Q: What does WC give for ScPtSn (F-43m)?
A: The electronic DOS in a window of about ±0.2 eV centered on the Fermi energy is 0.907 states/eV per atom and the average v$_F$ is 3.488 10⁵ m/s.

Q: What does DFT-PBEsol give for the (001) surface plane of Al$_2$NiTi (No. 63) (d$_{slab}$ = 12.5 Å)?
A: The electronic DOS in a window of about ±0.2 eV centered on the Fermi energy is 0.798 states/eV per atom.

Q: What does DFT-r2SCAN give for AlCoNbNi (No. 216) (+1% strain applied along the [111] axis)?
A: The electronic DOS in a window of about ±0.2 eV centered on the Fermi energy is 0.682 states/eV per atom, the average v$_F$ is 2.935 10⁵ m/s, the spin polarization ratio near the Fermi energy is -51.40 %, the maximum local spin moment is 1.456 Bohr magnetons, the strain energy per atom is 1.188 meV/atom and the tension-positive uniaxial stress is 2.823 GPa.

Task: estimate the mBEEF result for BaMgNi$_5$P$_2$ (No. 123) (-0.5% strain applied along the [110] axis).
Answer: electronic DOS in a window of about ±0.2 eV centered on the Fermi energy 0.627 states/eV per atom

Q: What does DFT-PBEsol give for the (101) surface plane of Mg$_5$Ni (No. 123) (d$_{slab}$ = 9.0 Å) (remark: doubtful)?
A: The electronic DOS in a window of about ±0.2 eV centered on the Fermi energy is 0.496 states/eV per atom.

Q: What does DFT-r2SCAN give for lead telluride (No. 221) (under an applied pressure of 4.5 GPa)?
A: The electronic DOS in a window of about ±0.2 eV centered on the Fermi energy is 0.571 states/eV per atom and the average v$_F$ is 6.628 10⁵ m/s.

Q: What does GAM give for AgGa (No. 221)?
A: The electronic DOS in a window of about ±0.2 eV centered on the Fermi energy is 0.373 states/eV per atom and the average v$_F$ is 11.71 10⁵ m/s.

Q: What does HSEsol give for GeMn$_4$Si$_3$Sr$_2$ (No. 38) (under an applied pressure of 8 GPa)?
A: The electronic DOS in a window of about ±0.2 eV centered on the Fermi energy is 0.394 states/eV per atom, the spin polarization ratio near the Fermi energy is 5.00 % and the maximum local spin moment is 3.403 Bohr magnetons.

Q: What does DFT-PBEsol give for L10 FeNi?
A: The electronic DOS in a window of about ±0.2 eV centered on the Fermi energy is 0.650 states/eV per atom, the average v$_F$ is 4.566 10⁵ m/s, the spin polarization ratio near the Fermi energy is -29.81 % and the maximum local spin moment is 2.534 Bohr magnetons.
Experimentally, Fe0.5Ni0.5 (alloy, Fm-3m) has an ordered moment of 2.6 μB (for Fe, neutron diffraction and magnetometry).

Task: estimate the DFT-HSE06 result for IrNiPb4 (P4/mmm).
Answer: electronic DOS in a window of about ±0.2 eV centered on the Fermi energy 0.387 states/eV per atom, shear modulus (VRH average) 21.79 GPa, Young's modulus (Voigt–Reuss–Hill average) 59.96 GPa, single-crystal elastic constant C11 108.2 GPa, single-crystal elastic constant C12 80.77 GPa and single-crystal elastic constant C13 54.02 GPa

Task: estimate the DFT-PBEsol result for Fe$_2$MoPt$_3$ (No. 123) ((001) plane strained biaxially by -2.4%).
Answer: electronic DOS in a window of about ±0.2 eV centered on the Fermi energy 0.703 states/eV per atom, spin polarization ratio near the Fermi energy -4.82 %, maximum local spin moment 2.801 Bohr magnetons and average in-plane normal stress (+ tensile, − compressive) -11.25 GPa

Task: estimate the DFT-PBEsol result for Ta2NbVC3 (Cm) (on the lattice of Ta2HfVC3).
Answer: electronic DOS in a window of about ±0.2 eV centered on the Fermi energy 0.453 states/eV per atom

Task: estimate the DFT-r2SCAN result for AgSn2Sb (R-3m).
Answer: electronic DOS in a window of about ±0.2 eV centered on the Fermi energy 0.394 states/eV per atom, average v$_F$ 10.04 10⁵ m/s, direction-averaged ω$_p$ 7.162 eV, bare in-plane plasma frequency ω$_p$,ab 6.963 eV, bare c-axis plasma frequency ω$_p$,c 7.543 eV and orientationally averaged ρλ figure of merit 11.79 10⁻¹⁶ Ω m²

Task: estimate the r2SCAN+D3(BJ) result for bromine (No. 139).
Answer: electronic DOS in a window of about ±0.2 eV centered on the Fermi energy 0.419 states/eV per atom, average v$_F$ 13.04 10⁵ m/s and relative energy E$_{rel}$ (reference: Cmce structure) 221.0 meV/atom

Task: estimate the DFT (LDA) result for L10 CoPt (No. 123).
Answer: electronic DOS in a window of about ±0.2 eV centered on the Fermi energy 1.131 states/eV per atom, average v$_F$ 3.914 10⁵ m/s, spin polarization ratio near the Fermi energy -51.08 %, maximum local spin moment 1.705 Bohr magnetons and orbital magnetic moment μ$_L$ of the most magnetic species 0.090 Bohr magnetons
In experiments on it, the ordered moment is 1.7 μB (for Co, on a powder).

Task: estimate the DFT (LDA) result for PbZr (No. 63).
Answer: electronic DOS in a window of about ±0.2 eV centered on the Fermi energy 0.563 states/eV per atom

Task: estimate the DFT-HSE06 result for the (11$\bar{2}$0) surface plane of SbTeY$_2$ (No. 166) (d$_{slab}$ = 8.6 Å).
Answer: electronic DOS in a window of about ±0.2 eV centered on the Fermi energy 0.430 states/eV per atom

Task: estimate the DFT (LDA) result for Fe$_7$Ni (No. 47) ((001) plane strained biaxially by -0.75%).
Answer: electronic DOS in a window of about ±0.2 eV centered on the Fermi energy 1.176 states/eV per atom, spin polarization ratio near the Fermi energy -17.50 % and maximum local spin moment 2.618 Bohr magnetons

Q: What does r2SCAN+rVV10 give for titanium monosulfide (No. 194) ((10$\bar{1}$0) plane strained biaxially by -1.6%) (remark: doubtful: the average over energy may be far from the value at the Fermi level itself, and can even change the other way)?
A: The electronic DOS in a window of about ±0.2 eV centered on the Fermi energy is 0.595 states/eV per atom.

Task: estimate the BEEF-vdW result for AgCo$_3$Ir (No. 160).
Answer: electronic DOS in a window of about ±0.2 eV centered on the Fermi energy 1.131 states/eV per atom, spin polarization ratio near the Fermi energy -52.13 % and maximum local spin moment 1.842 Bohr magnetons

Q: What does DFT-r2SCAN give for a film, in (110) orientation, of IrSr$_2$ (thickness ~8 Å, Co replacing the outermost Ir atoms) (remark: doubtful: the cell isn't fully relaxed)?
A: The electronic DOS in a window of about ±0.2 eV centered on the Fermi energy is 0.752 states/eV per atom, the spin polarization ratio near the Fermi energy is -36.89 % and the maximum local spin moment is 1.971 Bohr magnetons.

Task: estimate the DFT (LDA) result for Co$_5$Zr (No. 216) (ε = -3.6% along [111], all other strain components zero).
Answer: electronic DOS in a window of about ±0.2 eV centered on the Fermi energy 1.425 states/eV per atom, spin polarization ratio near the Fermi energy -61.26 %, maximum local spin moment 1.610 Bohr magnetons, MAE (positive for easy axis) -0.030 meV/atom, K$_u$ -0.428 MJ/m³ and orbital magnetic moment μ$_L$ of the most magnetic species 0.067 Bohr magnetons

Q: What does SCAN+rVV10 give for the (010) surface plane of Ba$_2$In$_4$IrPd (No. 38) (d$_{slab}$ = 11.3 Å)?
A: The electronic DOS in a window of about ±0.2 eV centered on the Fermi energy is 0.580 states/eV per atom.

Task: estimate the rev-vdW-DF2 result for GaSnTi$_4$ (No. 12).
Answer: electronic DOS in a window of about ±0.2 eV centered on the Fermi energy 0.741 states/eV per atom